{"compound": "Ca2P2Se6", "space_group": "R-3", "system": "at 300 K", "method": "r²SCAN+rVV10", "v_median of heat carriers along the axis of smallest κ [km/s]": 1.2, "median lifetime of heat-carrying phonons along the direction of lowest thermal conductivity [ps]": 33}
{"compound": "Y2Hf2O7 pyrochlore", "system": "mobile electrons", "method": "r²SCAN + spin-orbit coupling", "maximum power factor divided by relaxation time at 300 K [×10¹⁰ W/(m K² s)]": 3.3, "maximum power factor divided by relaxation time at 600 K [×10¹⁰ W/(m K² s)]": 8.7, "maximum power factor divided by relaxation time at 900 K [×10¹⁰ W/(m K² s)]": 15}
{"compound": "amorphous Ge27Ga14Si13Te46", "method": "r²SCAN", "remark": "a learned potential made the glass", "total dielectric constant (electronic + ionic)": 17.302}
{"compound": "ZrTi4Mn", "space_group": "C2/m", "method": "r²SCAN", "elastic stiffness constant C44 [GPa]": 53.9, "elastic stiffness constant C55 [GPa]": 60.2, "elastic stiffness constant C66 [GPa]": 67.1, "elastic stiffness constant C15 [GPa]": 7.5, "elastic stiffness constant C25 [GPa]": -9.2, "elastic stiffness constant C35 [GPa]": -3.6}
{"compound": "Mn2O3", "space_group": "C2/c", "method": "r²SCAN+U", "maximum magnetic moment on an individual atom [Bohr magnetons]": 3.29, "μ_0M [T]": 0.00, "energetic preference for ferromagnetism over the lowest-lying alternative ordering [meV per magnetic atom]": -15, "experimental value": "Mn2O3 (Pbca): ordered moment = 4.2 μB (for Mn, 2 K, neutron powder diffraction)"}
{"compound": "PbICl", "space_group": "Pnma", "method": "r²SCAN+rVV10 and r²SCAN", "Raman shift Δν̃ of the most intense peak [cm^-1]": 63, "integrated intensity of the strongest Raman line as a percentage of the total": 44, "Raman efficiency of the strongest peak [×10⁻⁹ per cm per sr]": 1600, "total Raman scattering efficiency [×10⁻⁹ per cm per sr]": 3600, "⟨ε_∞⟩": 6.62}
{"compound": "ScIrGe", "space_group": "Pnma", "method": "r²SCAN", "CIE L*": 74, "CIELAB a* (+ red, − green)": 2, "yellowness (b*)": 1, "CIELAB chroma C*": 2}
{"compound": "ordered SnSb0.5As1.5", "space_group": "Immm", "method": "LDA", "total magnetic moment per atom [μ_B/atom]": 0.00}
{"compound": "ordered In0.75Ga0.25As0.75Sb0.25", "space_group": "Pm", "method": "BEEF-vdW", "formation energy from the elements [eV atom⁻¹]": -0.18}
{"compound": "C6H4CdN4S2", "space_group": "P21/m", "method": "r²SCAN+rVV10", "energy above the ground-state hull [meV/atom]": 255, "cohesive energy of the solid [eV atom⁻¹]": 4.81, "ρ [g/cm3]": 2.23}
{"compound": "Ba3Sr4O7", "space_group": "Immm", "method": "r²SCAN", "percent change in lattice parameter a per 1% change in volume": 0.33, "percent change in lattice parameter b per 1% change in volume": 0.33, "Δc/c_0 in percent at a ΔV/V_0 of 1%": 0.33}
{"compound": "Mn2CuGa4", "space_group": "I4/mmm", "method": "r²SCAN", "occupation n_4p per Ga atom": 2.3, "centroid of the occupied Ga 4p PDOS (E_F = 0) [eV]": -3.85}
{"compound": "SrCa5O6", "space_group": "C2/m", "system": "Sr vacancy", "method": "r²SCAN with HSE06 band edges", "unpaired-electron count n_unp at a net charge of -1": 1, "unpaired-electron count n_unp at a net charge of -2": 0.00}
{"compound": "Na3AgSn2O6", "space_group": "C2/m", "method": "r²SCAN", "conduction-band density-of-states effective mass [m₀]": 0.32, "conduction band effective density of states N_c at 300 K [cm⁻³]": 4.5e+18, "energy offset of the second conduction band from the first [eV]": 4.05, "m_h [m₀]": 9.1, "density-of-states mass m_d* for holes [m₀]": 12, "N_v at 300 K [cm⁻³]": 1.1e+21}
{"compound": "Cu7O3", "space_group": "Pmmm", "method": "r²SCAN", "ρ [g/cm3]": 7.40, "cohesive energy of the solid [eV atom⁻¹]": 4.00, "D(E_F) [per eV per atom]": 0.18}
{"compound": "Mg2AuAg", "space_group": "Fm-3m", "system": "(110) surface, 4.6 Å film", "method": "PBEsol", "remark": "doubtful", "D(E) averaged from about 0.2 eV below to about 0.2 eV above E_F [states/eV per atom]": 0.538}
{"compound": "NdScO3", "space_group": "Pnma", "method": "revPBE+D3", "formation energy from the elements [eV atom⁻¹]": -3.48}
{"compound": "Zn2HgS2Te", "space_group": "I-4m2", "method": "LMBJ", "average electron effective mass [m₀]": 0.20}
{"compound": "Nb2PSe10", "space_group": "P21212", "method": "r²SCAN+rVV10", "Bader partial charge averaged over Nb sites [e]": 1.51, "Bader partial charge averaged over P sites [e]": 0.50, "Bader partial charge averaged over Se sites [e]": -0.35}
{"compound": "Nb3Fe8Zn", "space_group": "R3m", "method": "r²SCAN", "total magnetic moment per atom [μ_B/atom]": 0.00}
{"compound": "Ba4P2Se", "space_group": "I41/amd", "method": "HSE06", "calculated minimum direct energy gap [eV]": 1.39, "bandgap calculated with spin–orbit coupling (SOC) [eV]": 1.38}
{"compound": "ZrTi4NbN6", "space_group": "P3m1", "method": "r²SCAN", "unit cell dimension a [Å]": 3.050, "unit cell dimension c [Å]": 15.06, "ρ [g/cm3]": 6.289, "average distance from each atom to its closest neighbor [Å]": 2.143}
{"compound": "ordered W0.5Mo0.5PSb", "space_group": "Cm", "system": "+2.4% biaxial strain in the (001) plane, other dimensions held", "method": "r²SCAN", "D(E) averaged from about 0.2 eV below to about 0.2 eV above E_F [states/eV per atom]": 0.212, "strain energy [meV/atom]": 21.45, "mean in-plane normal stress in the tension-positive convention [GPa]": 7.600}
{"compound": "Li5SnAs3", "space_group": "C2/c", "method": "r²SCAN", "⟨V_Bader⟩(Li) [Å^3]": 3.9, "⟨V_Bader⟩(Sn) [Å^3]": 25.3, "⟨V_Bader⟩(As) [Å^3]": 43.7}